r²SCAN predicts that γ''-NbNi3 (I4/mmm) has a mean atomic volume of 12.1 Å^3/atom. When it is measured, the volume is 12.14 Å³/atom (diffraction).

r²SCAN gives PdAg₄Au₄ (I4/mmm, #139) an unscreened Drude plasma energy of 6.73 eV, a minimum unscreened ħω_p over polarizations of 6.21 eV, a plasmonic quality factor −ε1/ε2 at 633 nm of 1.4, a solar-weighted absorptance of an optically thick sample of 24 %, a VLT (10 nm film) of 43 % and a bandwidth of hyperbolic dispersion of 0.00 eV.

r²SCAN gives W₂Mo (Fmmm, #69) (remark: metallic, and in good metals electrons carry most of the heat) a κe (Wiedemann–Franz, 300 K) of 130 W/(m K), a bulk/shear modulus ratio of 2.03, a longitudinal speed of sound of 5.58 km/s, a sound velocity vT (shear mode) of 3.04 km/s, a Debye-averaged speed of sound of 3.39 km/s, a Debye temperature θD of 403 K and a κph,min of 1.0 W/(m K).

HSE gives Cu₆ZnO₈ (Fm-3m, #225) a calculated spin-resolved band gap (one channel) of 1.98 eV.

r²SCAN + spin-orbit coupling predicts that K₂Cd₂IrO₆ (C2/m, #12) has a magnetocrystalline anisotropy constant of 6.77 MJ/m³ and a magnetocrystalline energy of 7.2 meV per magnetic atom.

r²SCAN predicts that calcite-type chromium borate has a rigidity modulus of 125 GPa and a modulus of elasticity in tension of 314 GPa.

r²SCAN predicts that ScMn (P4/mmm, #123) has a heat of formation of -0.05 eV per atom.

HSE gives KAgBaCl₄ (P2₁/m, #11) a calculated electronic band gap of 4.65 eV.

r²SCAN+rVV10 predicts that F-43m BAs(110) on Amm2 BaTiO3(010) has a work of interfacial separation of 1.48 J/m2, a closest atomic contact across the interface of 1.43 Å and an interface dipole potential of 1.36 eV.

r²SCAN+rVV10 gives Mg6(NO3)(OH)7F4 (P21) a bulk modulus B of 46 GPa.

r²SCAN+U predicts that CsCoF₆ (C2/m, #12) has a site-averaged Co spin moment (incl. induced contributions) of 2 μ_B.

r²SCAN predicts that Al₂CTe (I-42d, #122) has a specific heat capacity at constant volume cV (T = 298 K) of 0.406 J/(g K).